| crystal | space group | system | method | remark | result | measured |
|---|---|---|---|---|---|---|
| Fm-3m Pt(111) on P6/mmm LaZn5(0001) | - | - | r²SCAN+rVV10 | - | work of separation (WoS) 4.33 J m⁻²; minimum distance across the interface d_min 2.55 Å; ΔΦ (Pt relative to LaZn5) 1.17 eV | - |
| O11Sc2Ti4 | C2/m, No. 12 | - | AM05 | - | m_h* (harmonic average over directions) 2.052 m_0 | - |
| AsInS3 | Pnma, No. 62 | - | r²SCAN+rVV10 | - | C44 17.7 GPa; C55 10.2 GPa; C66 28.5 GPa | - |
| TiW7 | P4/mmm, No. 123 | - | the RPA on formation and cohesion (on r²SCAN's orbitals) | from hcp Ti | random-phase-approximation (RPA) formation energy -0.04 eV per atom | - |
| CuC12N4H8Br2 | P-1, No. 2 | - | r²SCAN+rVV10 | - | Cu-site V_zz -8.52 ×10²¹ V/m²; EFG asymmetry (Cu) 0.03; abs(C_Q) for Cu 45.3 MHz; Cu NQR frequency ν_NQR (highest line) 22.7 MHz; Br-site V_zz 27.7 ×10²¹ V/m²; EFG asymmetry (Br) 0.10 | - |
| CdMgTe (88.6% Cd) | F-43m, No. 216 | random alloy | r²SCAN+rVV10 | - | volume per atom 34.5 Å³/atom | - |
| C3H6F3O3SSe2 | P-1, No. 2 | - | r²SCAN+rVV10 | - | selenium 4p occupation number per atom 3.6; mean energy of the filled selenium 4p states measured from the valence band edge -2.82 eV; sulfur 3p occupation number per atom 1.4; mean energy of the filled sulfur 3p states measured from the valence band edge -6.35 eV; fluorine 2p occupation number per atom 5.1; mean energy of the filled fluorine 2p states measured from the valence band edge -6.16 eV | - |
| ZnMn2S4 | Fd-3m | (100) surface, ending in Mn2S2 over 2 S | DFT-r2SCAN | - | vacuum work function 5.60 eV | - |
| In6YZn | P4/mmm, No. 123 | - | DFT-r2SCAN | - | Zn-site V_zz -2.57 ×10²¹ V/m²; EFG asymmetry (Zn) 0.00; abs(C_Q) for Zn 7.60 MHz; Zn NQR frequency ν_NQR (highest line) 2.28 MHz | - |
| Cd4Hg2SSe5 | R3, No. 146 | - | BLYP | - | calculated HOMO-LUMO energy gap ΔE_HL 0.180 eV | - |
| CuMgO2 | I41/amd, No. 141 | - | r²SCAN+U | - | Cu-site V_zz -12.1 ×10²¹ V/m²; EFG asymmetry (Cu) 0.11; abs(C_Q) for Cu 64.3 MHz; Cu NQR frequency ν_NQR (highest line) 32.2 MHz; Mg-site V_zz 0.61 ×10²¹ V/m²; EFG asymmetry (Mg) 0.45 | - |
| InSb2Sn | P4/mmm, No. 123 | under biaxial strain of -2% in the (001) plane | DFT-PBEsol | doubtful | energy relative to the unstrained structure 12.10 meV atom⁻¹ | - |
| CaCuGe2Pt | I-4m2, No. 119 | Na substitutional on Ca, 1-in-5 replacement | optB88-vdW | - | electronic density of states near the Fermi level (within about 0.4 eV) 0.433 states/eV per atom | - |
| LaO9V3 | P21/m, No. 11 | La antisite on the vanadium site, at (0.74, 0.25, 0.35) on a 2e lattice site | r²SCAN with HSE06 band edges | - | ZPL position for electron capture by a center of charge -1 2.25 eV; Franck-Condon shift d_FC for capture of an electron by a center of charge -1 1.24 eV; average phonon energy ⟨ħω⟩ for electron trapping at a defect of charge -1 29 meV; HR factor S, lower limit (e⁻ capture, charge state -1) 42.6; classical ΔE_b for nonradiative electron capture at charge -1 0.21 eV; free-to-bound emission peak (radiative electron capture, initial q = -1) 1.01 eV | - |
| Fr3MnO4 | Imm2, No. 44 | - | r²SCAN+U+rVV10 | - | average atomic basin volume of francium from Bader analysis 38.0 Å^3; average atomic basin volume of manganese from Bader analysis 7.9 Å^3; average atomic basin volume of oxygen from Bader analysis 17.7 Å^3 | - |
| In(101) on top of fluorite-structured CaF2(110) | - | - | r²SCAN+rVV10 with HSE06 band edges | - | electron barrier height 3.72 eV | - |
| Se4Ta5V | Cmmm, No. 65 | - | r²SCAN+rVV10 | doubtful | electronic density of states near the Fermi level (within about 0.4 eV) 0.491 states/eV per atom | - |
| HNa2O3P | P21/c, No. 14 | - | DFT-r2SCAN | - | r2SCAN E_g w/o SOC 6.55 eV | - |
| glassy Sb0.4Te0.28Se0.32 | - | - | r²SCAN+rVV10 | a learned potential made the glass | mass per unit volume 5.53 g cm⁻³ | - |
| PbMnIn2I6 | R3 | - | r²SCAN+U+rVV10 | - | electron DOS effective mass 1.4 m_0; N_c at 300 K 4e+19 cm⁻³; CB1–CB2 separation within the CBM spin channel 0.31 eV; effective hole mass 4.1 m_0; valence-band density-of-states effective mass 6.0 m_0; valence-band effective DOS at 300 K 3.7e+20 cm⁻³ | - |
| CrNZr | P4/nmm, No. 129 | - | DFT-PBEsol | - | bulk modulus 258 GPa | - |
| Br7Tb6 | C2/m, No. 12 | - | r²SCAN+rVV10 | - | mean Bader charge on terbium atoms 0.89 e; mean Bader charge on bromine atoms -0.76 e | - |
| AgAlS2 | P3m1, No. 156 | - | DFT-HSE06 | - | lattice parameter a 3.519 Å; length of lattice vector c 6.858 Å; theoretical density 4.492 g cm⁻³; ⟨d_NN⟩ 2.413 Å; Al–neighbour distance averaged over the 6 closest atoms 2.419 Å | a = 3.5, c = 6.84 Å (diffraction); AgAlS2 (chalcopyrite, I-42d): density 3.94 g/cm³ |
| film of LiGa(111) on Ge2Sb2Te5(0001) | - | - | r²SCAN+rVV10 | this method failed a lab check: work of separation | work of separation (WoS) 0.546 J m⁻² | - |
| CsCuMnSe3 | P21/m | - | r²SCAN+rVV10 | - | Cs-site V_zz -9.22 ×10²¹ V/m²; EFG asymmetry (Cs) 0.85; abs(C_Q) for Cs 0.764 MHz; Cs NQR frequency ν_NQR (highest line) 0.151 MHz; Cu-site V_zz 2.00 ×10²¹ V/m²; EFG asymmetry (Cu) 0.84 | - |
| As2K3MnO8 | C2/m, No. 12 | - | r²SCAN+U | - | electron DOS effective mass 8.4 m_0; N_c at 300 K 6.1e+20 cm⁻³; CB1–CB2 separation within the CBM spin channel 2.40 eV; effective hole mass 12 m_0; valence-band density-of-states effective mass 12 m_0; valence-band effective DOS at 300 K 1.1e+21 cm⁻³ | - |
| Fe4Co | I4/m | - | DFT-r2SCAN | - | colour parameter L* 77; CIE 1976 a* coordinate 1; color parameter b* 1; C* value in CIELAB color space 2 | - |
| AmHO12P4 | P-1, No. 2 | - | DFT-r2SCAN | - | average atomic basin volume of americium from Bader analysis 17.9 Å^3; average atomic basin volume of hydrogen from Bader analysis 1.4 Å^3; average atomic basin volume of phosphorus from Bader analysis 2.8 Å^3; average atomic basin volume of oxygen from Bader analysis 16.5 Å^3 | - |
| RhSi3U2 | P6/mmm, No. 191 | - | DFT-r2SCAN | - | Rh-site V_zz 11.2 ×10²¹ V/m²; EFG asymmetry (Rh) 0.02; Si-site V_zz 1.95 ×10²¹ V/m²; EFG asymmetry (Si) 0.86 | - |
| 1T-NbTe2 | - | - | vdW-DF3-opt2 | - | net magnetic moment μ 0.00 μ_B/atom | - |
| Pd2Si2Yb | I4/mmm, No. 139 | - | DFT-r2SCAN | - | spectral reflectance R(λ) at 450 nm 44 %; spectral reflectance R(λ) at 550 nm 57 %; spectral reflectance R(λ) at 633 nm 65 %; spectral reflectance R(λ) at 650 nm 64 % | - |
| Cd2CuGaTe4 | I-42m, No. 121 | at T = 300 K | r²SCAN+rVV10 | - | grain-interior phonon thermal conductivity parallel to a at 100 nm grain size 2.5 W m-1 K-1; lattice contribution to the thermal conductivity along b within one grain of size 100 nm 2.5 W m-1 K-1; grain-interior phonon thermal conductivity parallel to c at 100 nm grain size 1.9 W m-1 K-1 | - |